First-principles data

| Crystal | Space group | expt. | Method | Result |
|---|---|---|---|---|
| AgZrVO5 | C2/c, #15 | - | HSE06 | high-frequency dielectric constant 4.14; index of refraction 2.03; optical birefringence 0.083; normal-incidence reflectivity from ε∞ 0.116; optical polarizability 14.1 Å³ per formula unit |
| Rb3Au3Sb2 | R-3m, #166 | - | HSE06 | high-frequency dielectric constant 7.61; index of refraction 2.76; optical birefringence 0.227; normal-incidence reflectivity from ε∞ 0.219; optical polarizability 42.4 Å³ per formula unit |
| NaCl-type TmN | - | - | r2SCAN | high-frequency dielectric constant 9.54; vibrational part of the static dielectric constant 66.9; index of refraction 3.09; optical birefringence 0.000; normal-incidence reflectivity from ε∞ 0.261; optical polarizability 4.83 Å³ per formula unit |
| Pr3WO6Cl3 | P6_3/m, #176 | - | HSE06 | high-frequency dielectric constant 4.28; index of refraction 2.07; optical birefringence 0.087; normal-incidence reflectivity from ε∞ 0.121; optical polarizability 25.6 Å³ per formula unit |
| Fe2SiO4 | R-3, #148 | Fe2SiO4 (Pnma): electronic permittivity 3.35 (along a, 295 K, oscillator fit to polarized infrared reflectance); Fe2SiO4 (fayalite, Pnma): refractive index 1.88 (at 589 nm, mean of principal indices), size of the birefringence 0.051 (at 589 nm) | HSE06 | high-frequency dielectric constant 3.86; index of refraction 1.97; optical birefringence 0.025; normal-incidence reflectivity from ε∞ 0.106; optical polarizability 8.18 Å³ per formula unit |
| Ca3(BO3)P | P6_3/mmc, #194 | - | r2SCAN | high-frequency dielectric constant 4.56; vibrational part of the static dielectric constant 8.75; index of refraction 2.14; optical birefringence 0.118; normal-incidence reflectivity from ε∞ 0.131; optical polarizability 17.0 Å³ per formula unit |
| AgRu(SO4)2 | C2/m, #12 | - | HSE06 | high-frequency dielectric constant 3.30; index of refraction 1.82; optical birefringence 0.133; normal-incidence reflectivity from ε∞ 0.084; optical polarizability 15.8 Å³ per formula unit |
| TlGe3TaO9 | P-6c2, #188 | - | HSE06 | high-frequency dielectric constant 3.21; index of refraction 1.79; optical birefringence 0.015; normal-incidence reflectivity from ε∞ 0.080; optical polarizability 22.2 Å³ per formula unit |